DFT results

Q: What does HSE06 + SOC give for p-type carriers in MgSO4·H2O (space group C2/c) (remark: The holes are so heavy that they may hop rather than move in bands, which the calculation assumes)?
A: The highest power factor over relaxation time (300 K) is 8.6 ×10¹⁰ W/(m K² s), the highest power factor over relaxation time (600 K) is 14 ×10¹⁰ W/(m K² s) and the highest power factor over relaxation time (900 K) is 17 ×10¹⁰ W/(m K² s).

Task: estimate the r2SCAN result for Ag6Zn6In (space group Immm).
Answer: formation energy -0.03 eV/atom

Task: estimate the r2SCAN result for Lu3TaO7 (space group Cmcm).
Answer: mean Bader charge (Lu) 2.24 e, mean Bader charge (Ta) 3.03 e and mean Bader charge (O) -1.39 e

Task: estimate the r2SCAN+rVV10 result for CrCl2F4 (space group C2/m).
Answer: permittivity at 633 nm (ε1) 2.7 and permittivity at 633 nm (ε2) 0.07

Q: What does r2SCAN+rVV10 give for CaPaCl6 (space group C2/m)?
A: The energy above hull is 39 meV/atom, the cohesive energy is 4.57 eV/atom, the density is 3.39 g/cm³ and the formation energy with spin-orbit coupling is -2.448 eV/atom.

Q: What does a hybrid's calculation of manganese's light (HSE06 ΔSCF on r2SCAN+U's structure, scaled to measurement) give for Mg2ZnO3 (space group Pnma) (ion: Mn2+, site: Mg)?
A: The energy of Mn²⁺'s emission is 1.73 eV.

Q: What does r2SCAN give for YFeCo3B (space group P6/mmm)?
A: The bulk modulus is 162 GPa.

Task: estimate the r2SCAN+rVV10 with HSE06 band edges result for Al replacing Zn in Zn4TeSe3 (space group R3m) (Wyckoff site 3a, x = 0, y = 0, z = 0).
Answer: transition level above valence band (+1/0) 1.50 eV and transition level below conduction band (+1/0) 0.02 eV

Task: estimate the r2SCAN result for Zr9Co2P4 (space group P4/mbm).
Answer: states at the Fermi level 0.58 per eV per atom

Q: What does LDA give for TaCr2SiC4 (space group P3m1) (at 4.5 GPa)?
A: The density of states within about 0.2 eV of the Fermi level is 0.668 states/eV per atom, the spin polarisation near the Fermi level is 39.23 % and the largest spin moment on one atom is 1.006 μB.

Task: estimate the r2SCAN result for Ca2ZnNi2 (space group Immm) (+1.6% biaxial strain parallel to (100)).
Answer: lowest optical phonon at the zone centre (negative if imaginary) 94.70 cm⁻¹

Task: estimate the r2SCAN+rVV10 result for MgPu2I6 (space group C2/m).
Answer: energy above hull 35 meV/atom, cohesive energy 3.30 eV/atom, density 6.23 g/cm³ and formation energy with spin-orbit coupling -1.249 eV/atom

Task: estimate the r2SCAN result for LaPd6B (space group R-3m).
Answer: interband ε2 (0.5 eV) 34, interband ε2 (0.75 eV) 22, interband ε2 (1 eV) 22, interband ε2 (1.25 eV) 32, interband ε2 (1.5 eV) 28 and interband ε2 (2 eV) 16

Q: What does HISS give for Ba2CoPtN (space group P4/mmm) (at 4 GPa)?
A: The density of states within about 0.4 eV of the Fermi level is 0.060 states/eV per atom and the largest spin moment on one atom is 1.735 μB.

Q: What does r2SCAN give for Ca3Rh4P4 (space group Immm)?
A: The formation energy is -1.13 eV/atom.

Q: What does r2SCAN give for V2RuPt2 (space group C2/m)?
A: The mean Bader basin volume (V) is 9.5 Å³, the mean Bader basin volume (Ru) is 15.6 Å³ and the mean Bader basin volume (Pt) is 18.1 Å³.